{"formula": "Cu3Ag3In2", "sg": "R-3m", "case": "1 + 1 superlattice", "xc": "SG4", "volume [Å³ per atom]": 15.8}
{"formula": "Sc4SbPSe2", "sg": "P2/m", "xc": "r²SCAN", "volume [Å³ per atom]": 21.3}
{"formula": "SiI4", "sg": "Pa-3", "xc": "GGA-PBE", "volume [Å³ per atom]": 56.7, "measured": "volume = 42.98 Å³/atom (diffraction)"}
{"formula": "Ca4Ag5Ge3", "sg": "Cm", "xc": "r²SCAN", "volume [Å³ per atom]": 21.9}
{"formula": "CaIn2Ga2", "sg": "I4/mmm", "xc": "r²SCAN", "volume [Å³ per atom]": 23.7}
{"formula": "Zn2BeS3", "sg": "Cc", "xc": "r2SCAN+rVV10", "volume [Å³ per atom]": 17.5}
{"formula": "MgGeAs2", "sg": "I-42d", "xc": "HSE", "volume [Å³ per atom]": 24.7}
{"formula": "CoRh6Pt5", "sg": "Immm", "xc": "r²SCAN", "volume [Å³ per atom]": 14.2}
{"formula": "CsHgPO4", "sg": "Pnma", "xc": "r²SCAN", "volume [Å³ per atom]": 18.0}
{"formula": "Sn3SeS3", "sg": "Cmcm", "xc": "r2SCAN+rVV10", "volume [Å³ per atom]": 24.8}
{"formula": "Cu2SnSb", "sg": "P-6m2", "xc": "vdW-DF2", "volume [Å³ per atom]": 22.9}
{"formula": "cubic tantalum(IV) carbide", "xc": "LDA", "volume [Å³ per atom]": 10.7, "measured": "volume = 11.04 Å³/atom (diffraction)"}
{"formula": "D022 titanium trialuminide", "sg": "I4/mmm", "xc": "HSE", "volume [Å³ per atom]": 15.6}
{"formula": "Nb8Ni3Au", "sg": "C2/m", "xc": "GGA-PBEsol", "volume [Å³ per atom]": 15.6}
{"formula": "Zr3SnN", "sg": "Cmcm", "xc": "GGA-PBEsol", "volume [Å³ per atom]": 17.9}
{"formula": "AgPdCl2F4", "sg": "P-1", "xc": "r²SCAN", "volume [Å³ per atom]": 16.0}